Within r²SCAN, V2PdPt (Cmmm) is found to have an elastic constant (C44) of 135 GPa, an elastic constant (C55) of 42.1 GPa and an elastic constant (C66) of 135 GPa. CrCdGaF6 (P312) was studied in r²SCAN, where its largest spin moment on one atom equals 2.560 μB. Within PBEsol, RuAl2 (Fddd) (-3% biaxial strain in the (001) plane) is found to have a lowest optical phonon at the zone centre (negative if imaginary) of 139.0 cm⁻¹. ordered In0.5Ga0.5S0.5Se0.5 (P6_3mc) (shear strain of +0.75% between the [1-100] and [0001] directions) was studied in MACE-MPA-0+D3(BJ) (machine-learned potential), where its energy relative to the unstrained cell equals 0.048 meV/atom and its shear stress equals 0.078 GPa. La12Ni5Sn (Immm) was studied in r²SCAN, where its energy of formation equals -0.31 eV per atom. Within r²SCAN, Sr2PdPt3Ga4 (P-4m2) is found to have an absorption of a small sphere in water (400 to 700 nm) of 28 μm²/μm³ and an absorption of a small sphere in water (700 to 1350 nm) of 5.0 μm²/μm³. AgIrS2 (R-3m) was studied in r²SCAN, where its calculated least direct gap with spin-orbit coupling equals 1.33 eV. Within r2SCAN+U+rVV10, HgCoBr4 (P-42c) is found to have a magnetisation of 0.19 T. RbHgAuSe2 (P2/c) was studied in r2SCAN+rVV10, where its electron mass (at 20° from the normal to the bc plane) equals 0.22 m_e, its electron mass (at 20° from c) equals 0.41 m_e and its electron mass (along b) equals 1.0 m_e. NiPt3Al (Cm) was studied in PBEsol, where its volume equals 13.9 Å³ per atom. Within HSE06, the (Al_Ge + N_O) complex in rutile GeO2 is found to have a metastable transition level above valence band (+2/+1) of 1.23 eV, a metastable transition level below conduction band (+2/+1) of 2.51 eV, a metastable transition level above valence band (+1/0) of 1.21 eV, a metastable transition level below conduction band (+1/0) of 2.52 eV, a metastable transition level above valence band (0/-1) of 0.55 eV and a metastable transition level below conduction band (0/-1) of 3.19 eV. a (100)-oriented AuZn5 surface (P2_1/m) (thickness t = 7.7 Å) was studied in r2SCAN+SOC, where its work function equals 4.41 eV. In3SnO6 (R-3) was studied in r²SCAN, where its absorption of a small sphere in water (400 to 700 nm) equals 2.0 μm²/μm³ and its absorption of a small sphere in water (700 to 1350 nm) equals 42 μm²/μm³. Rb3Bi2ScSe6 (C2/m) was studied in r2SCAN+rVV10, where its electrons per atom (filled shells, Se 4p) equals 4.9 and its band centre from the valence band top (filled shells, Se 4p) equals -1.70 eV. PtAgAu2 (P4/mmm) was studied in r²SCAN, where its mean Bader basin volume (Pt) equals 17.9 Å³, its mean Bader basin volume (Ag) equals 14.5 Å³ and its mean Bader basin volume (Au) equals 17.4 Å³. Within r²SCAN, Zr4C2P (Cmcm) is found to have an energy of formation of -1.10 eV per atom. Within HSE06+BSE, SiO2 (R32) (pressure: 10 GPa) is found to have a binding energy of the lowest direct exciton of 1.220 eV and a refractive index at 589 nm with excitons of 1.553. In the lab, SiO2 (amorphous, vitreous silica) at ambient pressure shows a refractive index of 1.45. In the lab, SiO2 (α-quartz, P3121) at ambient pressure shows an exciton binding energy of 0.6 eV (single crystal, approximate, absorption edge minus first exciton peak). Within r²SCAN, Al3O4F (Cc) (for T = 600 K) is found to have a median free path (heat carriers) of 11 nm, a median speed (heat carriers) of 5.2 km/s and a median lifetime (heat carriers) of 1.9 ps. CaLaPt (Cmcm) was studied in r²SCAN, where its density of states within about 0.2 eV of the Fermi level equals 0.793 states/eV per atom. Within r2SCAN0, dolomite CaMg(CO3)2 (R-3) is found to have an isotropic shear modulus of 50.1 GPa, an isotropic Young's modulus of 129 GPa, an isotropic Poisson's ratio of 0.291, an elastic constant C11 of 222 GPa, an elastic constant C12 of 74.2 GPa and an elastic constant C13 of 64.3 GPa. As measured, it has a shear modulus of 45.7 GPa (dolomite, 298 K, Voigt-Reuss-Hill average), a Young's modulus of 116.6 GPa (dolomite), a Poisson's ratio of 0.3 (dolomite), a C11 of 205 GPa (dolomite, 298 K), a C12 of 71 GPa (dolomite) and a C13 of 57.4 GPa (ultrasonic). Within HSE06, Cr4PuS8 (R-3m) is found to have a calculated band gap of 0.25 eV. ScSe5 (Cmcm) was studied in r2SCAN+rVV10, where its bulk modulus equals 29 GPa. ZrTaIr6 (P4/mmm) was studied in r²SCAN, where its interband ε2 (3 eV) equals 30 and its interband ε2 (5 eV) equals 13. Within r²SCAN, KPuTiO6 (P-31c) is found to have a mean electron mass of 39.00 electron masses.